First-principles data

Within DFT (LDA), NbRuIrMo (space group Pmmm, orthorhombic) (lattice parameters set to NbRuIrCo values) is found to have a mean density of states in a window of roughly ±0.2 eV centred on EF of 0.890 states/eV per atom and an average Fermi velocity of 6.106 10⁵ m/s. TaWMo4 (space group Cmmm) was studied in EAM (force field) (remark: without LO-TO splitting), where its highest optical phonon frequency at Γ equals 270 cm^-1. Within r2SCAN+SOC, kawazulite (Bi2Te2Se) (remark: The undoped crystal's own electrons and holes change the coefficient by 10 μV/K or more up to 10¹⁸ per cm³ at 300 K, up to 10¹⁹ at 600 K and up to 10²⁰ at 900 K, and the second set's often at heavier doping and lower temperature too. Those values, of which some even have their sign reversed, hang on the gap, and on giving electrons and holes the same relaxation time. r2SCAN usually makes a gap too narrow. HSE06 gives these bands a gap of 0.27 eV) is found to have an intrinsic Saa(300 K) of -65 μV K⁻¹, an intrinsic Saa(600 K) of -47 μV K⁻¹, an intrinsic Saa(900 K) of -40 μV K⁻¹, a Seebeck coefficient Sc of the undoped material at 300 K of 400 μV K⁻¹, a Seebeck coefficient Sc of the undoped material at 600 K of 310 μV K⁻¹ and a Seebeck coefficient Sc of the undoped material at 900 K of 254 μV K⁻¹. Within DFT-PBEsol, ordered AlSb0.75As0.25 (space group R-3m, rhombohedral) (1.5 GPa) is found to have a lowest q = 0 optical phonon frequency ν_opt (minus sign if imaginary) of 63.36 cm^-1. amorphous (Al2O3)0.183(GeO2)0.367(TiO2)0.367(SiO2)0.083 was studied in DFT (r2SCAN) (remark: a learned potential made the glass), where its εs equals 10.975. Sb substituting for Te (site 1 of 4) in Cd4ZnSTe4 (space group R3m) (1 in 16) was studied in hybrid DFT (HSE06) (remark: doubtful), where its theoretical widest DOS gap near the Fermi level EF equals 0.776 eV. Within DFT-PBEsol, LaCu4In (space group Cmmm, orthorhombic) is found to have a mean density of states in a window of roughly ±0.2 eV centred on EF of 0.544 states/eV per atom, an arithmetic mean of the Voigt and Reuss shear moduli of 40.94 GPa, an E_VRH of 108.4 GPa, a polarization-averaged intraband plasma energy of 4.729 eV, a (ρλ)_avg over directions of 11.57 10⁻¹⁶ Ω m² and a Hill-averaged Poisson ratio of 0.324. Within DFT (r2SCAN), Ba2Sc2O5 (space group C2/c) is found to have a ΔHf of -3.30 eV per atom. BeCdZn2Se4 (space group R3m, rhombohedral) was studied in SevenNet-0 (machine-learned potential), where its lowest q = 0 optical phonon frequency ν_opt (minus sign if imaginary) equals 34.72 cm^-1. Within r2SCAN+rVV10 with HSE06 band edges, Ni(Cd) in Ag2CdSiTeSe3 (space group Cm, monoclinic) (at the allowed chemical potentials that minimize its formation energy) is found to have a defect formation energy with EF halfway between the VBM and CBM of 0.71 eV. ordered Hf0.5Zr0.5MnFeP2 (space group C222, orthorhombic) was studied in PBEsol+DMFT, where its maximum PM-phase persistent d-shell moment equals 0.213 Bohr magnetons, its maximum instantaneous local moment of a d shell equals 1.799 Bohr magnetons and its quasiparticle mass enhancement 1/Z equals 1.238. Within r2SCAN+U, MgFeO(PO4) (space group Cc, monoclinic) is found to have a C46 of -1.7 GPa. Th2Mn12P7 (space group P-6, hexagonal) was studied in DFT (r2SCAN), where its K0 equals 95 GPa. Within DFT (r2SCAN), rhombohedral EuMo6S8 is found to have a Mo–S nearest-neighbor distance of 2.40 Å and a Eu–S nearest-neighbor distance of 2.81 Å. Within DFT (r2SCAN), Ti3TaGe2C2 (space group P3m1) is found to have a K0 of 181 GPa. Ta2Nb6Mo (space group P-1, triclinic) was studied in DFT (r2SCAN), where its imaginary part of the interband dielectric function at 3 eV equals 18 and its imaginary part of the interband dielectric function at 5 eV equals 21. Within DFT (r2SCAN), Zr4Cu3As8 (space group P-4m2, tetragonal) is found to have a spectral reflectance R(λ) at 450 nm of 48 %, a spectral reflectance R(λ) at 550 nm of 54 %, a spectral reflectance R(λ) at 633 nm of 57 % and a spectral reflectance R(λ) at 650 nm of 57 %. A sheet of Hf3S5Te (space group P31m, trigonal) (layer number N = 1) was studied in mBEEF (remark: doubtful: it includes the strain energy of another functional's geometry), where its ΔHf equals -1.56 eV per atom. CaNi2Zn3 (space group P6/mmm, hexagonal) was studied in DFT (r2SCAN), where its λ at the reflectance dip equals 630 nm and its reflectance at the dip minimum equals 47 %. Cr3S4 (space group I41/amd, tetragonal) (u: 6.5, double counting: fixed, bands: pbesol, kelvin: 600) was studied in PBEsol+DMFT at 600 K with U = 6.5 eV and a fixed double counting, paramagnetic, where its paramagnetic DMFT band gap equals 0.0 eV, its maximum single-axis long-lived local moment of the paramagnetic phase from DMFT equals 3.96 Bohr magnetons and its maximum DMFT instantaneous local moment √⟨m_z²⟩ equals 4.08 Bohr magnetons. The (001) facet of MoB-type WB was studied in DFT-PBEsol, where its specific surface energy equals 3.04 J m-2. Within r2SCAN+rVV10, Ag2ScCl5 (space group Cmcm, orthorhombic) is found to have an energy separation between the two highest valence bands of 0.03 eV. CaAg4Al (space group Cmmm, orthorhombic) was studied in revTPSS, where its ρ_calc equals 7.03 g/cm3 and its DOS(EF) equals 0.47 per eV per atom. Holes in Y3TaO7 (space group P-1, triclinic) was studied in r2SCAN+SOC, where its Seebeck coefficient (1e+18 cm⁻³ doping, 600 K) equals 782 μV K⁻¹, its Seebeck coefficient (1e+19 cm⁻³ doping, 600 K) equals 584 μV K⁻¹, its Seebeck coefficient (1e+20 cm⁻³ doping, 600 K) equals 386 μV K⁻¹ and its Seebeck coefficient (1e+21 cm⁻³ doping, 600 K) equals 194 μV K⁻¹. BaY2Pt9 (space group R-3m, rhombohedral) was studied in DFT (r2SCAN), where its shear modulus of elasticity equals 58.5 GPa, its tensile modulus equals 158 GPa, its Poisson's coefficient ν equals 0.35, its ρ_calc equals 15.1 g/cm3, its incompressibility K equals 171 GPa and its universal anisotropy index A^U equals 0.72. Within DFT (r2SCAN), ScMgIn (space group P63/mmc) is found to have an absorption cross section per particle volume (C_abs/V) for a small sphere immersed in water, 400 to 700 nm of 14 μm²/μm³ and an absorption cross section per particle volume (C_abs/V) for a small sphere immersed in water, 700 to 1350 nm of 4.1 μm²/μm³. Th2NiSi2 (space group C2/m, monoclinic) was studied in DFT (r2SCAN), where its ρ_calc equals 9.20 g/cm3, its ΔE vs. competing phases equals 82 meV atom⁻¹, its atomization energy per atom equals 5.91 eV per atom and its DOS(EF) equals 0.41 per eV per atom. Within DFT (r2SCAN), cerussite (PbCO3) (space group Pnma) is found to have a lattice parameter a of 6.107 Å, a unit-cell parameter b of 5.190 Å and a c of 8.520 Å. As measured, it has a = 6.141, b = 5.179, c = 8.492 Å (diffraction, on the paper's own axes). Within DFT (r2SCAN), ordered Ca2Ge0.5Si0.5 (space group R-3m, rhombohedral) is found to have a slope of Eg versus pressure of -29.0 meV/GPa, a theoretical volumetric deformation potential of the energy gap of 1.12 eV, a theoretical derivative of the smallest direct gap with respect to ln V of 1.13 eV and an incompressibility K of 38.6 GPa. Within r2SCAN+rVV10, TlDyS2 (space group R-3m) is found to have a Dy–S nearest-neighbor distance of 2.74 Å and a Tl–S nearest-neighbor distance of 3.21 Å. half-Heusler YPtSb was studied in DFT (r2SCAN), where its ε∞ equals 17.89, its lowest zone-centre optical mode frequency equals 125 cm^-1, its highest zone-centre vibrational frequency including the LO shift equals 187 cm^-1 and its mean polar phonon frequency equals 146 cm^-1. CaVSiO5 (space group C2/c) was studied in r2SCAN+U (remark: has imaginary modes; without LO-TO splitting), where its highest optical phonon frequency at Γ equals 981 cm^-1.